compound	symmetry	case	measured	method	remark	formation energy per atom [eV per atom]
Er2Sc3S6	C2/m	-	-	r2SCAN	-	-2.27
YPt5Al2	I4/mmm	-	-	r2SCAN	-	-1.14
Hf2S2SeTe	Pm	free-standing 2D crystal, 1 layer	-	rev-vdW-DF2	-	-1.31
Ti2RhSn	P4/mmm	-	-	r2SCAN	-	-0.54
Cs3Tm11Te18	C2/m	-	-	r2SCAN+rVV10	-	-1.65
U2Co2Ga	P4/mbm	-	-	PET-OMat-S (machine-learned potential)	-	-0.27
1T-niobium ditelluride	P-3m1	-	-	vdW-DF-cx	-	-0.43
Mg3CdZn2S6	Cm	-	-	PBEsol	-	-1.07
Bi2IrTe5	P2_1/m	-	-	r2SCAN+rVV10	-	-0.20
PtCu3	Cmmm	-	PtCu3 (Pm-3m): formation enthalpy -43.2 kJ/mol	PBEsol	-	-0.11
K6ZnBi5	Pmmn	-	-	r2SCAN+rVV10	-	-0.47
Mg5HgSTe5	Pmm2	-	-	r2SCAN	-	-0.98
Al5P3Se3	Pmm2	-	-	r2SCAN	-	-0.86
RbPu2S6	Immm	-	-	r2SCAN+rVV10	-	-1.57
Y2B	R-3m	-	-	PBEsol	-	0.05
InZr4N3	P63/mmc	-	-	r2SCAN	-	-1.59
TaV3Ge8	Immm	-	-	r2SCAN	-	-0.09
CoPS3 (cobalt phosphorus trisulfide)	C2/m	-	-	LAK	doubtful: it includes the strain energy of another functional's geometry	-0.26
SrB6 (strontium hexaboride)	Pm-3m	-	formation enthalpy -50.4 kcal/mol (298 K)	revPBE	-	-0.45
Na3NbO4 (sodium orthoniobate)	I-43m	-	-	r2SCAN	-	-2.43
TaAuZn2	Fm-3m	-	-	HSE06	-	0.20
MgPtPdGa	Pmmm	-	-	optB88-vdW	doubtful: it includes the strain energy of another functional's geometry	-0.66
Ag3PdCl7	Cm	-	-	r2SCAN+rVV10	-	-0.61
Hg2CdTe2Se	Cmc21	-	-	r2SCANh	-	-0.39
Ca4Al6PoO12	I-43m	-	-	r2SCAN	-	-3.19
RbAgHgTe2	I-4m2	-	-	mBEEF	-	-0.54
U2RuC2	I4/mmm	-	-	LDA	-	-0.15
Cs4Cu3F10	C2	-	-	r2SCAN	-	-2.43
LaMgAl3	I-4m2	-	-	r2SCAN	-	-0.36
MgLa2SiO6	R-3	-	-	r2SCAN+D3(BJ)-ATM	doubtful: it includes the strain energy of another functional's geometry	-3.50
LaAl	Cmcm	-	-	revPBE	-	-0.41
FeZn2Al3Ga3	P-62m	-	-	LDA	doubtful: it includes the strain energy of another functional's geometry	-0.08